Formula & Symmetry & System & Theory & Remark & Result & lab value \\
\hline
ZrTa₂C₃ & Immm, orthorhombic & - & DFT-LDA & - & near-Fermi-level density of states (DOS, window half-width ≈ 0.2 eV) 0.287 states/eV per atom & - \\
Zr₃NbPd₂(1 1 0) surface & P4/mmm, tetragonal & 9.5 Å film & r²SCAN+D3(BJ) & - & near-Fermi-level density of states (DOS, window half-width ≈ 0.2 eV) 1.182 states/eV per atom & - \\
Cd₃Cu₂O₅ & Immm, orthorhombic & - & DFT (PBEsol) & - & near-Fermi-level density of states (DOS, window half-width ≈ 0.2 eV) 0.256 states/eV per atom & - \\
Pd₅In & P6̄2m, hexagonal & on the lattice of Ag5In & HSE06 hybrid DFT & - & near-Fermi-level density of states (DOS, window half-width ≈ 0.2 eV) 0.457 states/eV per atom & - \\
Re₂SSeTe₂ & P3m1, trigonal & - & mTASK & - & near-Fermi-level density of states (DOS, window half-width ≈ 0.2 eV) 0.444 states/eV per atom; largest on-site spin moment 1.041 Bohr magnetons & - \\
TiO & P-62m & +0.75% biaxial strain in the (0001) plane & vdW-DF3-opt1 & doubtful: the average over energy may be far from the value at the Fermi level itself, and can even change the other way & near-Fermi-level density of states (DOS, window half-width ≈ 0.2 eV) 0.155 states/eV per atom & - \\
cadmium oxide (CdO) & - & (101̄0) surface slab, about 13 Å thick, with Te for the outermost O & DFT (PBEsol) & - & near-Fermi-level density of states (DOS, window half-width ≈ 0.2 eV) 0.114 states/eV per atom & - \\
Pt₂S₂SeTe & Pm, monoclinic & +1.5% shear strain between [010] and [100] & HSE06+D3(BJ) & - & near-Fermi-level density of states (DOS, window half-width ≈ 0.2 eV) 0.115 states/eV per atom; energy difference ΔE with respect to the unstrained lattice 0.904 meV atom⁻¹; shear stress τ 1.015 GPa & - \\
Ti4GaC2S & P-6m2 & - & AM05 & - & near-Fermi-level density of states (DOS, window half-width ≈ 0.2 eV) 0.290 states/eV per atom & - \\
TiZnGa(112̄0) surface & P6̄m2, hexagonal & 4.2 Å film & HSEsol & - & near-Fermi-level density of states (DOS, window half-width ≈ 0.2 eV) 0.938 states/eV per atom & - \\
cobalt(II) oxide (CoO) & P4₂/mmc, tetragonal & - & DFT (PBEsol) & - & near-Fermi-level density of states (DOS, window half-width ≈ 0.2 eV) 1.086 states/eV per atom; mean carrier speed at the Fermi energy 1.633 10⁵ m/s; spin polarisation in the vicinity of the Fermi level -67.00 %; largest on-site spin moment 0.481 Bohr magnetons & CoO (Fm-3m): ordered moment 3.864 μB (for Co, 100 K, neutron powder diffraction) \\
Heusler MnCo₂Si & - & - & DFT (PBEsol) & - & near-Fermi-level density of states (DOS, window half-width ≈ 0.2 eV) 0.297 states/eV per atom; mean carrier speed at the Fermi energy 5.254 10⁵ m/s; spin polarisation in the vicinity of the Fermi level 98.42 %; largest on-site spin moment 2.838 Bohr magnetons & ordered moment 3.57 μB (Heusler, for Mn) \\
WSn & P6/mmm, hexagonal & on the lattice of VSn & TPSS & - & near-Fermi-level density of states (DOS, window half-width ≈ 0.2 eV) 0.500 states/eV per atom & - \\
TaTiMo3 & I4mm & - & r2SCAN meta-GGA & - & near-Fermi-level density of states (DOS, window half-width ≈ 0.2 eV) 0.864 states/eV per atom; direction-averaged Drude plasma frequency 6.515 eV; ωp (basal plane) 7.036 eV; Drude plasma energy ħω_p along the c axis 5.325 eV; product of resistivity and electron mean free path, averaged over directions 7.062 10⁻¹⁶ Ω m²; in-plane ρλ product 6.016 10⁻¹⁶ Ω m² & - \\
Co3Ag3Sn2 & P-4m2 & - & DFT (PBEsol) & - & near-Fermi-level density of states (DOS, window half-width ≈ 0.2 eV) 0.678 states/eV per atom; spin polarisation in the vicinity of the Fermi level -27.02 %; largest on-site spin moment 0.940 Bohr magnetons & - \\
CoTeBr & Pmmn, orthorhombic & - & vdW-DF & doubtful & near-Fermi-level density of states (DOS, window half-width ≈ 0.2 eV) 0.471 states/eV per atom & - \\
AuCu4Mg3Zn & Fmm2 & - & r²SCAN+SOC & - & near-Fermi-level density of states (DOS, window half-width ≈ 0.2 eV) 0.283 states/eV per atom & - \\
Ca₂TaPt₄Si₃ & P4̄m2, tetragonal & - & optB88-vdW & - & near-Fermi-level density of states (DOS, window half-width ≈ 0.2 eV) 0.690 states/eV per atom & - \\
Hf2ZrN & Cmmm & - & LAK & - & near-Fermi-level density of states (DOS, window half-width ≈ 0.2 eV) 0.412 states/eV per atom; mean carrier speed at the Fermi energy 4.359 10⁵ m/s & - \\
Ni₃CuAl₂ & P3m1, trigonal & - & r2SCAN meta-GGA & - & near-Fermi-level density of states (DOS, window half-width ≈ 0.2 eV) 0.675 states/eV per atom; arithmetic mean of the Voigt and Reuss shear moduli 61.23 GPa; Hill Young's modulus EH 163.4 GPa; elastic modulus C11 254.2 GPa; elastic modulus C12 118.2 GPa; elastic modulus C13 100.3 GPa & - \\
SnTiMoSe₆ & P3m1, trigonal & - & rVV10 & - & near-Fermi-level density of states (DOS, window half-width ≈ 0.2 eV) 0.331 states/eV per atom & - \\
Mo3VSi4 & Pmmm & - & r2SCAN meta-GGA & - & near-Fermi-level density of states (DOS, window half-width ≈ 0.2 eV) 0.668 states/eV per atom & - \\
Sc₄Te₄Se(1 1 0) surface & C2/m, monoclinic & 7.5 Å film & r²SCAN+SOC & - & near-Fermi-level density of states (DOS, window half-width ≈ 0.2 eV) 0.650 states/eV per atom & - \\
IrAu₅ & C2/m, monoclinic & - & DFT (PBEsol) & - & near-Fermi-level density of states (DOS, window half-width ≈ 0.2 eV) 0.607 states/eV per atom; spin polarisation in the vicinity of the Fermi level -6.38 %; largest on-site spin moment 0.333 Bohr magnetons & - \\
Hf₅MoFe₄(1 1 0) surface & P4/mmm, tetragonal & 8.8 Å film & DFT (PBEsol) & - & near-Fermi-level density of states (DOS, window half-width ≈ 0.2 eV) 1.068 states/eV per atom; spin polarisation in the vicinity of the Fermi level -19.47 %; largest on-site spin moment 1.022 Bohr magnetons & - \\
Sc₂Rh₄PbAl & P4/mmm, tetragonal & - & rSCAN & - & near-Fermi-level density of states (DOS, window half-width ≈ 0.2 eV) 0.293 states/eV per atom & - \\
TiCuGeSi(1 0 0) surface & P4/nmm, tetragonal & 10.8 Å film & DFT-LDA & - & near-Fermi-level density of states (DOS, window half-width ≈ 0.2 eV) 0.667 states/eV per atom & - \\
Ba₂AlSi & Amm2, orthorhombic & - & DFT-LDA & - & near-Fermi-level density of states (DOS, window half-width ≈ 0.2 eV) 0.869 states/eV per atom; mean carrier speed at the Fermi energy 2.216 10⁵ m/s & - \\
Co₂PtNi₃ & P3m1, trigonal & -3.6% biaxial strain in the (0001) plane, other dimensions held & TASK & - & near-Fermi-level density of states (DOS, window half-width ≈ 0.2 eV) 0.952 states/eV per atom; spin polarisation in the vicinity of the Fermi level -75.00 %; largest on-site spin moment 1.949 Bohr magnetons & - \\
Y₂SnSe & R3̄m, rhombohedral & - & SCAN+rVV10 & - & near-Fermi-level density of states (DOS, window half-width ≈ 0.2 eV) 0.364 states/eV per atom; mean carrier speed at the Fermi energy 4.583 10⁵ m/s & - \\
TiReSeTe₃ & P3m1, trigonal & - & LDA (VWN) & - & near-Fermi-level density of states (DOS, window half-width ≈ 0.2 eV) 0.642 states/eV per atom & - \\
Au5Zn2Al2 & C2/m & (010) surface, 4.4 Å film & HSE06 hybrid DFT & - & near-Fermi-level density of states (DOS, window half-width ≈ 0.2 eV) 0.225 states/eV per atom & - \\